First-principles data

compound, space group, functional, magnetic moment per atom [μB/atom], experiment
lanthanum platinum boride LaPt2B, "P6222, No. 180", r2SCAN+rVV10, 0.00, -
yttrium titanium germanide YTiGe, "P4/nmm, No. 129", DFT (r2SCAN), 0.16, -
strontium platinum germanide SrPtGe, "Pnma, No. 62", DFT (r2SCAN), 0.00, -
RuPo2, "C2/m, No. 12", r2SCAN+rVV10, 0.00, -
NaRuIF5, "P-1, No. 2", r2SCAN+rVV10, 0.00, -
lithium palladium phosphide Li2PdP, "R3m, No. 160", DFT (r2SCAN), 0.00, -
beta-GaSe, -, HSE06+D3, 0.00, -
iron sulfide Fe3S4, "Fd-3m, No. 227", DFT-PBE, 0.29, "saturation moment per atom = 0.5343 μB (powder, 5 K, magnetometry)"